Simulation summary

Cs3PuBr7 (Cm) by r2SCAN+rVV10 => ΔE_hull 73 meV/atom, cohesive energy 3.35 eV atom⁻¹, ρ 4.42 g/cm3, E_form (SOC) -1.869 eV atom⁻¹
triclinic C17H11Cl6NO4 (P-1, no. 2) by r2SCAN+rVV10 => ΔE_hull 298 meV/atom, cohesive energy 4.86 eV atom⁻¹, ρ 1.74 g/cm3
monoclinic Tl3LaNp2Se6 (C2/m, no. 12) by r2SCAN+rVV10 => ΔE_hull 0.0 meV/atom, cohesive energy 4.57 eV atom⁻¹, ρ 7.69 g/cm3, E_form (SOC) -1.390 eV atom⁻¹
triclinic TlP15 (P-1, no. 2) by r2SCAN+rVV10 => ΔE_hull 2 meV/atom, cohesive energy 3.49 eV atom⁻¹, ρ 3.08 g/cm3, E_form (SOC) -0.008 eV atom⁻¹
triclinic C11H11N9O3 (P-1, no. 2) by r2SCAN+rVV10 => ΔE_hull 229 meV/atom, cohesive energy 4.94 eV atom⁻¹, ρ 1.70 g/cm3
C26H32N4O8Zn (P-1) by r2SCAN+rVV10 => ΔE_hull 139 meV/atom, cohesive energy 4.83 eV atom⁻¹, ρ 1.61 g/cm3
orthorhombic Ra2LaCu2CoO7 (Pmmm, no. 47) by r2SCAN+U (remark: One compound that might be among its lowest competing phases, Ra8Co7O21 (structure by analogy, space group Fdd2, with 72 atoms in its primitive cell), went uncalculated, so the energy above the hull may be too low) => ΔE_hull 29 meV/atom
trigonal Ca10(PO4)6Te (P-3, no. 147) by r2SCAN => ΔE_hull 0.0 meV/atom, cohesive energy 5.81 eV atom⁻¹, ρ 3.35 g/cm3, E_form (SOC) -3.089 eV atom⁻¹
KSnVSe4 (Pm) by r2SCAN+rVV10 => ΔE_hull 17 meV/atom, cohesive energy 3.78 eV atom⁻¹, ρ 4.47 g/cm3, E_form (SOC) -0.897 eV atom⁻¹
Bi6GeTe10 (R-3m) by r2SCAN+rVV10 => ΔE_hull 7 meV/atom, cohesive energy 2.85 eV atom⁻¹, ρ 7.49 g/cm3, E_form (SOC) -0.170 eV atom⁻¹; vs experiment: density 7.769 g/cm³ (trigonal, calculated from lattice parameters), formation enthalpy -312.8 kJ/mol (powder, 298 K, EMF of concentration cells)
hexagonal CsGdS2 (P63/mmc, no. 194) by r2SCAN+rVV10 => ΔE_hull 0.0 meV/atom, cohesive energy 4.95 eV atom⁻¹, ρ 5.03 g/cm3
rhombohedral Ac2MgVO6 (R-3, no. 148) by r2SCAN+U => ΔE_hull 0.0 meV/atom, ρ 8.33 g/cm3, E_form (SOC) -3.356 eV atom⁻¹
cubic MgTiPtZn (F-43m, no. 216) by r2SCAN => ΔE_hull 64 meV/atom, cohesive energy 3.98 eV atom⁻¹, ρ 9.12 g/cm3, E_form (SOC) -0.590 eV atom⁻¹
orthorhombic Ca4SbS2 (Cmcm, no. 63) by r2SCAN+rVV10 => ΔE_hull 75 meV/atom, cohesive energy 4.35 eV atom⁻¹, ρ 3.03 g/cm3, E_form (SOC) -1.802 eV atom⁻¹
C13H9CdN5S5 (P-1) by r2SCAN+rVV10 => ΔE_hull 249 meV/atom, cohesive energy 4.86 eV atom⁻¹, ρ 1.88 g/cm3
monoclinic Li20Si3P3S23Cl (Pm, no. 6) by r2SCAN => ΔE_hull 50 meV/atom, cohesive energy 3.68 eV atom⁻¹, ρ 1.85 g/cm3
trigonal CsHgUBr6 (P-31c, no. 163) by r2SCAN+U => ΔE_hull 132 meV/atom, ρ 4.42 g/cm3
orthorhombic CdTiO3 (Pnma, no. 62) by r2SCAN => ΔE_hull 27 meV/atom, cohesive energy 5.38 eV atom⁻¹, ρ 6.30 g/cm3; vs experiment: density 6.5 g/cm³ (orthorhombic, 298 K)
tetragonal ErBi2O4I (P4/mmm, no. 123) by r2SCAN (remark: 4f levels left out) => ΔE_hull 0.0 meV/atom, ρ 8.82 g/cm3, E_form (SOC) -2.020 eV atom⁻¹
Na5LiCo2(CO3)2(PO4)2 (P1) by r2SCAN+U => ΔE_hull 12 meV/atom, ρ 3.11 g/cm3
monoclinic CaYO2(O2) (Cm, no. 8) by r2SCAN => ΔE_hull 104 meV/atom, cohesive energy 5.52 eV atom⁻¹, ρ 3.84 g/cm3
orthorhombic Rb2Te3 (Pnma, no. 62) by r2SCAN+rVV10 => ΔE_hull 0.0 meV/atom, cohesive energy 2.71 eV atom⁻¹, ρ 4.60 g/cm3, E_form (SOC) -0.870 eV atom⁻¹
monoclinic TlGeSbSe3 (P21/m, no. 11) by r2SCAN+rVV10 => ΔE_hull 45 meV/atom, cohesive energy 3.18 eV atom⁻¹, ρ 6.41 g/cm3, E_form (SOC) -0.270 eV atom⁻¹
double perovskite Ca2CoWO6 by r2SCAN+U => ΔE_hull 0.0 meV/atom, ρ 5.97 g/cm3
orthorhombic TlOCl (Pmmn, no. 59) by r2SCAN+rVV10 => ΔE_hull 0.0 meV/atom, cohesive energy 3.06 eV atom⁻¹, ρ 6.78 g/cm3, E_form (SOC) -0.856 eV atom⁻¹
tetragonal CaMg30CrO32 (P4/mmm, no. 123) by r2SCAN+U => ΔE_hull 35 meV/atom, ρ 3.64 g/cm3
triclinic Pb2VO2F5 (P-1, no. 2) by r2SCAN => ΔE_hull 0.0 meV/atom, cohesive energy 4.66 eV atom⁻¹, ρ 6.81 g/cm3, E_form (SOC) -2.549 eV atom⁻¹
tetragonal CuGaGeS4 (I-4, no. 82) by r2SCAN => ΔE_hull 2 meV/atom, cohesive energy 3.78 eV atom⁻¹, ρ 3.93 g/cm3; vs experiment: CuGaGeS4 (tetragonal): density 3.88 g/cm³ (calculated from lattice parameters, X-ray)
trigonal RbMgRuCl6 (P312, no. 149) by r2SCAN+rVV10 => ΔE_hull 44 meV/atom, cohesive energy 3.53 eV atom⁻¹, ρ 2.82 g/cm3
monoclinic Na5LiBr6 (C2/m, no. 12) by r2SCAN+rVV10 => ΔE_hull 7 meV/atom, cohesive energy 3.13 eV atom⁻¹, ρ 3.36 g/cm3
InHfF5 (P21/c) by r2SCAN => ΔE_hull 7 meV/atom, cohesive energy 5.32 eV atom⁻¹, ρ 6.16 g/cm3, E_form (SOC) -3.439 eV atom⁻¹
LiScVO4 (Imma) by r2SCAN+U => ΔE_hull 68 meV/atom, ρ 3.59 g/cm3